Mn2Ir5AlB2 [P4/mbm] / r2SCAN / largest atomic magnetic moment 4.02 μ_B / magnetic polarization J 0.00 T / magnitude of the spin polarization at the Fermi level 0.00 % / energy gain of the FM state over the most stable alternative spin configuration -136 meV per magnetic atom
dicobalt nitride (Co2N) [Pnnm] / r2SCAN / largest atomic magnetic moment 1.10 μ_B / magnetic polarization J 0.00 T / magnitude of the spin polarization at the Fermi level 0.00 % / energy gain of the FM state over the most stable alternative spin configuration -28 meV per magnetic atom
Rh4In3Bi [Im-3m] / r2SCAN+rVV10 / largest atomic magnetic moment 0.25 μ_B / magnetic polarization J 0.09 T / magnitude of the spin polarization at the Fermi level 18 % / energy gain of the FM state over the most stable alternative spin configuration 5 meV per magnetic atom
Mg3HgFe4P16O48 [P2] / r2SCAN+U / largest atomic magnetic moment 3.47 μ_B / magnetic polarization J 0.00 T / energy gain of the FM state over the most stable alternative spin configuration -2 meV per magnetic atom
B20 cobalt monogermanide / r2SCAN (remark: the magnetic order is undecided) / largest atomic magnetic moment 0.50 μ_B / magnetic polarization J 0.00 T / magnitude of the spin polarization at the Fermi level 0.00 % / energy gain of the FM state over the most stable alternative spin configuration -2.6 meV per magnetic atom
HfIn31Sb32 [P-43m] / r2SCAN+rVV10 (remark: the magnetic order is undecided) / largest atomic magnetic moment 0.35 μ_B / magnetic polarization J 0.00 T / magnitude of the spin polarization at the Fermi level 79 % / energy gain of the FM state over the most stable alternative spin configuration 0.0 meV per magnetic atom
Sc11Rh4In9 [Cmmm] / r2SCAN+rVV10 (remark: the magnetic order is undecided) / largest atomic magnetic moment 0.29 μ_B / magnetic polarization J 0.02 T / magnitude of the spin polarization at the Fermi level 1 % / energy gain of the FM state over the most stable alternative spin configuration 1 meV per magnetic atom
monoclinic MnSb2S4 / r2SCAN+rVV10 / largest atomic magnetic moment 4.31 μ_B / magnetic polarization J 0.00 T / energy gain of the FM state over the most stable alternative spin configuration -15 meV per magnetic atom
Bi2Cu2O5 [Pbcn] / r2SCAN+rVV10 / largest atomic magnetic moment 0.57 μ_B / magnetic polarization J 0.00 T / energy gain of the FM state over the most stable alternative spin configuration -76 meV per magnetic atom
Ni2Mn3O8 [R-3m] / r2SCAN+U / largest atomic magnetic moment 2.62 μ_B / magnetic polarization J 0.00 T / energy gain of the FM state over the most stable alternative spin configuration -35 meV per magnetic atom
BaSr2Y2Cu2PtO10 [C2/m] / r2SCAN+U / largest atomic magnetic moment 0.64 μ_B / magnetic polarization J 0.00 T / energy gain of the FM state over the most stable alternative spin configuration -3 meV per magnetic atom
NdCo9Ga4 [I4/mcm] / r2SCAN (remark: 4f moments left out; the magnetic order is undecided) / largest atomic magnetic moment 1.93 μ_B / magnetic polarization J 0.86 T / magnitude of the spin polarization at the Fermi level 39 % / energy gain of the FM state over the most stable alternative spin configuration 2 meV per magnetic atom
Lu2Fe2Cl [P63/mmc] / r2SCAN (remark: the magnetic order is undecided) / largest atomic magnetic moment 1.45 μ_B / magnetic polarization J 0.24 T / magnitude of the spin polarization at the Fermi level 18 % / energy gain of the FM state over the most stable alternative spin configuration 1 meV per magnetic atom
ThFe5Al7 [Imm2] / r2SCAN / largest atomic magnetic moment 2.66 μ_B / magnetic polarization J 0.00 T / magnitude of the spin polarization at the Fermi level 0.00 % / energy gain of the FM state over the most stable alternative spin configuration -9 meV per magnetic atom
Ni2O(SO4) [C2/m] / r2SCAN / largest atomic magnetic moment 1.64 μ_B / magnetic polarization J 0.00 T / energy gain of the FM state over the most stable alternative spin configuration -1.7 meV per magnetic atom
MnCu4Sn [F-43m] / r2SCAN / largest atomic magnetic moment 4.25 μ_B / magnetic polarization J 0.00 T / magnitude of the spin polarization at the Fermi level 0.00 % / energy gain of the FM state over the most stable alternative spin configuration -53 meV per magnetic atom [experiment: ordered moment = 4.7 μB (for Mn, at 22 K, by neutron diffraction)]
vanadium monoxide (VO) [Cmcm] / r2SCAN+U / largest atomic magnetic moment 2.11 μ_B / magnetic polarization J 0.00 T / energy gain of the FM state over the most stable alternative spin configuration -508 meV per magnetic atom
MgTi5O8 [F-43m] / r2SCAN / largest atomic magnetic moment 0.80 μ_B / magnetic polarization J 0.00 T / energy gain of the FM state over the most stable alternative spin configuration -197 meV per magnetic atom
NiPd6Cu7 [R-3] / r2SCAN (remark: the magnetic order is undecided) / largest atomic magnetic moment 0.82 μ_B / magnetic polarization J 0.06 T / magnitude of the spin polarization at the Fermi level 48 % / energy gain of the FM state over the most stable alternative spin configuration 4 meV per magnetic atom
IrWO5 [Cc] / r2SCAN+rVV10 (remark: the magnetic order is undecided) / largest atomic magnetic moment 0.11 μ_B / magnetic polarization J 0.01 T / magnitude of the spin polarization at the Fermi level 5 % / energy gain of the FM state over the most stable alternative spin configuration 1 meV per magnetic atom
NiFeS4 [P21/c] / r2SCAN / largest atomic magnetic moment 1.23 μ_B / magnetic polarization J 0.00 T / energy gain of the FM state over the most stable alternative spin configuration -60 meV per magnetic atom
Cu3MgFe2O8 [C2/m] / r2SCAN+U / largest atomic magnetic moment 3.85 μ_B / magnetic polarization J 0.57 T / magnitude of the spin polarization at the Fermi level 100 % / energy gain of the FM state over the most stable alternative spin configuration -88 meV per magnetic atom
MnBe2Si [R3m] / PBEsol (remark: the magnetic order is undecided) / largest atomic magnetic moment 1.05 μ_B / magnetic polarization J 0.29 T / magnitude of the spin polarization at the Fermi level 68 % / energy gain of the FM state over the most stable alternative spin configuration 2 meV per magnetic atom
V2MoGe2 [P4/mbm] / r2SCAN (remark: the magnetic order is undecided) / largest atomic magnetic moment 0.61 μ_B / magnetic polarization J 0.18 T / magnitude of the spin polarization at the Fermi level 21 % / energy gain of the FM state over the most stable alternative spin configuration 3 meV per magnetic atom